DFT results

Compound; Space group; experiment; Method; Bulk modulus B_0 [GPa]
wolframite-type MgWO4; P2/c; bulk modulus = 160 GPa (wolframite, powder, high-pressure x-ray diffraction); AM05; 137
fcc Cu; -; bulk modulus = 138 GPa (293 K, 99.9% purity); r2SCAN; 163
BaMgAgAu; R3m; -; r2SCAN; 41
LaRh4Zn8; I4/mmm; -; r2SCAN; 128
o-Fe7C3; Pnma; Fe7C3 (phase not stated): bulk modulus = 186 GPa (300 K, ferromagnetic, powder X-ray diffraction); r2SCANh; 223
Pd3Al5; Pmmm; -; MACE-MPA-0 (machine-learned potential); 132
ScGeTe; P4/nmm; -; PET-MAD-S 1.6 (machine-learned potential); 66
CaPd6In5; Cmmm; -; r2SCAN; 114